First-principles data

PET-MAD-S 1.6 (machine-learned potential) run on Pb3MgSe4 (lead magnesium selenide) in R-3m, No. 166 finished: G_VRH = 24.26 GPa, E_Hill = 62.89 GPa, elastic stiffness c11 = 77.06 GPa, elastic stiffness c12 = 34.22 GPa, elastic stiffness c13 = 40.18 GPa, elastic stiffness c33 = 80.55 GPa
r2SCAN+SOC run on Ba2HfO4 (barium hafnium oxide) in Pbam, No. 55, electrons finished: thermoelectric power (TEP) at 300 K with doping of 1e+18 per cubic centimetre = -441 uV/K, thermoelectric power (TEP) at 300 K with doping of 1e+19 per cubic centimetre = -248 uV/K, thermoelectric power (TEP) at 300 K with doping of 1e+20 per cubic centimetre = -89 uV/K, thermoelectric power (TEP) at 300 K with doping of 1e+21 per cubic centimetre = -24 uV/K
r2SCAN meta-GGA run on HfZrTiPd4As4 in Pm, No. 6 finished: 1D u_rms(Hf) at 298 K = 0.072 angstrom, 1D u_rms(Zr) at 298 K = 0.069 angstrom, 1D u_rms(Ti) at 298 K = 0.076 angstrom, 1D u_rms(Pd) at 298 K = 0.084 angstrom, 1D u_rms(As) at 298 K = 0.075 angstrom
r2SCAN meta-GGA run on NaMgBN2 in I-4m2 finished: min. optical phonon freq. at Γ (imag. as negative) = 173.5 cm-1, orientationally averaged electronic relative permittivity εr,∞ = 2.911, orientationally averaged refractive index in the long-wavelength limit = 1.706, optical birefringence (extraordinary minus ordinary) = 0.203
PET-OMat-S (machine-learned potential) run on Ti2MnNi2CoAl2 in P-4m2, No. 115 (remark: without LO-TO splitting) finished: top zone-centre optical mode = 370 cm-1
r2SCAN+rVV10 run on RbTbCdTe3 (rubidium terbium cadmium telluride) in Cmcm, No. 63 finished: EFG Vzz (Rb) = -0.49 ×10²¹ V/m², ηQ(Rb) = 0.17, Rb quadrupolar coupling constant CQ (absolute value) = 1.57 MHz, highest Rb NQR frequency = 0.790 MHz, EFG Vzz (Cd) = -4.89 ×10²¹ V/m², ηQ(Cd) = 0.51
DFT (PBEsol) run on Ta3Ir2PdGaAlIn in Pm, No. 6, uniaxially strained by +0.75% along [001] finished: average volume per atom = 16.0 Å³ per atom
r2SCAN+rVV10 run on CaBi2F12 in P-1 finished: ratio of bulk modulus to shear modulus = 2.09, longitudinal sound velocity vL = 2.52 km/s, transverse sound velocity = 1.36 km/s, average sound velocity = 1.52 km/s, Debye characteristic temperature = 185 K, minimum lattice thermal conductivity κ_min = 0.49 W/m·K
r2SCAN meta-GGA run on orthorhombic GdInO3 finished: constant-volume specific heat capacity at 298 K = 0.320 J/g·K
DFT (PBEsol) run on B-Nb2O5 in C2/c finished: K0 = 116 GPa
r2SCAN+rVV10 run on Be2BO3H in R-3c, No. 167 finished: calculated smallest direct gap = 6.588 eV
HSE06 hybrid DFT run on YSc4S6 (yttrium scandium sulfide) in Cmcm, No. 63 finished: calculated energy band gap = 0.00 eV
r2SCAN meta-GGA run on Ti5VCo6 intermetallic in Immm, No. 71 finished: EFG Vzz (V) = -0.15 ×10²¹ V/m², ηQ(V) = 0.12, V quadrupolar coupling constant CQ (absolute value) = 0.191 MHz, highest V NQR frequency = 0.041 MHz
r2SCAN+rVV10 with HSE06 band edges run on film of cubic MgS (100) on rhombohedral Ba2NF (10-14) finished: ΔEv (MgS relative to Ba2NF) = -1.69 eV, ΔEc (MgS relative to Ba2NF) = 0.31 eV
r2SCAN+rVV10 run on BaHgSbH in P3m1, No. 156 finished: mh (∥ ab) = 0.16 m_e, hole eff. mass (c direction) = 1.0 m_e
BEEF-vdW run on paraguanajuatite (Bi2Se3) finished: longitudinal sound velocity = 2.16 km/s, transverse sound velocity vt = 1.24 km/s, Debye characteristic temperature = 111 K; vs observed: Debye temperature 182 K (calorimetric, low-temperature specific heat)
r2SCAN meta-GGA run on KNaLiTlF6 in P21 finished: self-trapping energy EST for electrons = 1.30 eV, depth of the electron polaron state below the conduction band minimum = 3.14 eV, self-trapping energy EST of an electron polaron on a metal or metalloid atom = 1.30 eV
r2SCAN+rVV10 run on Pd5Te3 in C2 finished: formation enthalpy = -0.36 eV/atom
mBEEF run on MgIrLi2 intermetallic in F-43m, No. 216 finished: average volume per atom = 14.2 Å³ per atom
HSE06+SOC run on SrHfSi3O9 in P-6c2, No. 188, electrons finished: thermoelectric power (TEP) at 900 K with doping of 1e+18 per cubic centimetre = -549 uV/K, thermoelectric power (TEP) at 900 K with doping of 1e+19 per cubic centimetre = -352 uV/K, thermoelectric power (TEP) at 900 K with doping of 1e+20 per cubic centimetre = -169 uV/K
r2SCAN+rVV10 run on ZnTe (zinc telluride) in P6_3mc, No. 186 (remark: without LO-TO splitting) finished: top zone-centre optical mode = 206 cm-1; vs observed: ZnTe (zinc blende, F-43m): highest zone-centre phonon 177 cm⁻¹ (single crystal, 300 K, off-resonance Raman)
HSE06 hybrid DFT run on MgxCu1−xWO4 (x = 0.375) in P2/c, No. 13, random alloy (remark: The cell didn't keep the structure that is given, since it was strained by 5%, so its values are those of a distorted form) finished: calculated energy band gap = 3.27 eV
DFT (PBEsol) run on ordered MoGe0.25Si1.75 in Pmm2, No. 25 finished: min. optical phonon freq. at Γ (imag. as negative) = 168.0 cm-1, total EPC strength λ = 0.098, electron mean free path λ (300 K) = 32.78 nm
r2SCAN meta-GGA run on Au3Cu2Ge (gold copper germanide) in P4/mmm, No. 123, Sb-for-Ge substitution (Sb_{Ge}), site fraction 1/4 (remark: doubtful) finished: substitutional energy = 0.04 eV
r2SCAN with HSE06 band edges run on ZnInGaO4 (zinc indium gallium oxide) in R3m, No. 160, Rh-for-In substitution (Rh_{In}) finished: zero-phonon line (ZPL) for electron capture at q = +1 = 1.64 eV, reorganization energy for electron capture by the q = +1 defect = 0.63 eV, mean phonon energy of the q → q − 1 electron-capture transition with q = +1 = 62 meV, lower-bound Huang-Rhys factor for capture of an electron by the defect with charge +1 = 10.1, classical NMP barrier (e⁻ capture, initial charge state +1) = 0.41 eV, PL peak position for radiative electron capture by the +1 charge state = 1.01 eV
r2SCAN meta-GGA run on Li2YbTaF8 in I-4 finished: calculated energy gap for the semiconducting spin direction = 1.40 eV
r2SCAN+rVV10 with HSE06 band edges run on film of tetragonal AgIn5Se8 (001) on cubic Si (100) finished: ΔEv (AgIn5Se8 relative to Si) = -0.28 eV, ΔEc (AgIn5Se8 relative to Si) = -0.21 eV
r2SCAN+rVV10 run on UHf3Se8 (uranium hafnium selenide) in C2/m, No. 12 finished: DOS at the Fermi level (SOC included) = 0.30 per eV per atom
r2SCAN meta-GGA run on La2Rh4SnSb3 (lanthanum rhodium tin antimonide) in P-4m2, No. 115 finished: number of electrons in occupied 5d states per La atom = 2.1, occupied La 5d band center relative to the Fermi level = -2.41 eV, number of electrons in occupied 4f states per La atom = 0.2, occupied La 4f band center relative to the Fermi level = -1.80 eV, number of electrons in occupied 4d states per Rh atom = 8.5, occupied Rh 4d band center relative to the Fermi level = -2.62 eV
r2SCAN+rVV10 with HSE06 band edges run on Cd7ZnTe8 in F-43m, In on Cd's site, site 4a at 0 0 0 (remark: further charges may be stable) finished: (+1/0) defect level above the top of the valence band = 1.59 eV, donor ionization energy (+1/0) = 0.01 eV
r2SCAN+rVV10 run on tetragonal CuGaSe2 (101)/cubic BeS (110) interface finished: ideal work of separation = 0.226 J/m², minimum interfacial distance = 2.21 angstrom, interface dipole = -0.00611 eV
r2SCAN+rVV10 run on MnZrSe4 (manganese zirconium selenide) in C2/m, No. 12 finished: EFG Vzz (Mn) = 1.29 ×10²¹ V/m², ηQ(Mn) = 0.92, Mn quadrupolar coupling constant CQ (absolute value) = 10.3 MHz, highest Mn NQR frequency = 2.76 MHz, EFG Vzz (Zr) = -2.45 ×10²¹ V/m², ηQ(Zr) = 0.26